Simulation summary

MoTiB₄ (P6/mmm, #191) by PBEsol => resistivity of a square wire of width 8 nm at 300 K 21.4 uOhm cm
BiHgZr₂N (P3m1, #156) by r2SCAN => V/N 20.5 Å³ per atom
Mn₃Ca₄O₇ (R3, #146) by r2SCAN+U => theoretical density 4.13 g cm⁻³
Ni₆Pd₃Fe₂Mn (Pm, #6), neutral point defect Fe_Pd (next to 2 Fe, 2 Mn, 6 Ni and 2 Pd), 24-atom cell by PBEsol => density of electronic states g(E) within roughly 0.4 eV on either side of the Fermi level 0.803 states/eV per atom, spin polarization near the Fermi level -40.66 %, cell spin magnetic moment 30.65 Bohr magnetons, highest spin magnetic moment among all atomic sites 3.375 Bohr magnetons
MoVC (P3m1), on the lattice of TaVC by PBEsol => elastic stiffness constant C13 83.35 GPa, elastic stiffness constant C33 335.0 GPa, elastic stiffness constant C44 93.01 GPa, unscreened plasma energy averaged over polarisation directions 4.881 eV, free-carrier plasma energy in the ab plane 4.660 eV, ωp ∥ c 5.295 eV
Hg₂PtCa (Cmcm, #63) by r2SCAN => net magnetic moment μ 0.00 Bohr magnetons per atom
Bi₂PbO₄Br₂ (I4/mmm, #139) by HSE06 => theoretical electronic band gap 0.86 eV
Nb₂TlCTe₂ (P3̄m1, #164) by PBEsol => theoretical density 8.87 g cm⁻³, DOS at EF 0.32 per eV per atom
LiBaSF (R-3m) by HSE06 => V/N 21.6 Å³ per atom
SnGeS₂ (P6₃mc, #186) by r2SCAN+rVV10 => net magnetic moment μ 0.00 Bohr magnetons per atom
niobium by PBEsol (remark: doubtful) => density of electronic states g(E) within roughly 0.4 eV on either side of the Fermi level 1.351 states/eV per atom
MgHfF6 (Fm-3m) by the Bethe-Salpeter equation (on r2SCAN's bands) => lowest singlet exciton binding energy from the Bethe–Salpeter equation 3.632 eV, energy of the first bright exciton relative to the lowest singlet exciton 743 meV, exciton singlet–triplet splitting 328.9 meV
GeSi3 (P3m1), +1.6% biaxial strain in the (0001) plane, other dimensions held by PBEsol (remark: doubtful: the gap is so narrow that the bands may be inverted) => hole eff. mass (directional harmonic avg.) 0.183 m0
lithium tetrafluoroaluminate (Cmc2₁, #36) by r2SCAN => theoretical density 2.74 g cm⁻³, cohesive energy (E_coh) 5.04 eV atom⁻¹
Mo₃Ta (P4/mmm, #123) by r2SCAN => density of electronic states g(E) within roughly 0.2 eV on either side of the Fermi level 0.464 states/eV per atom, average vF 7.091 10⁵ m/s, unscreened plasma energy averaged over polarisation directions 7.461 eV, free-carrier plasma energy in the ab plane 7.428 eV, ωp ∥ c 7.526 eV, ρ0λ averaged over transport directions 7.848 10⁻¹⁶ Ω m²
NbRb₂O₂N (Cmce, #64) by HSE06 => theoretical minimum direct energy gap 4.11 eV
InLuF₆ (Fm3̄m, #225) by PBE0 => E_f -3.46 eV atom⁻¹
ZrRh3C (Pm-3m) by PBE => net magnetic moment μ 0.00 Bohr magnetons per atom
ZnK₄As₂ (R3̄m, #166), at 1 GPa by r2SCAN => electron effective mass 0.27 m0
B2 RuZr (Pm3̄m, #221) by PBE => density of electronic states g(E) within roughly 0.2 eV on either side of the Fermi level 0.307 states/eV per atom, average vF 6.964 10⁵ m/s, unscreened plasma energy averaged over polarisation directions 4.972 eV, ρ0λ averaged over transport directions 15.60 10⁻¹⁶ Ω m²
GeTa₂Te₄ (P2₁/c, #14) by r2SCAN => V/N 27.9 Å³ per atom
rutile titanium dioxide(110) surface (P4₂/mnm, #136), 13.1 Å film by PBEsol => surface ionization energy 7.41 eV [measured: surface ionisation energy 8.2 eV ((110) face)]
AgK₃Br₄ (Pm3̄m, #221) by r2SCAN => electron effective mass 0.32 m0
CoVP₂ (P3̄m1, #164) by r2SCAN => maximum on-site magnetic moment 1.20 Bohr magnetons, volume magnetization μ0M 0.00 T, abs((N_↑ − N_↓)/(N_↑ + N_↓)) at EF 0.0 %, energy change from FM to the most stable non-FM ordering -41 meV per magnetic atom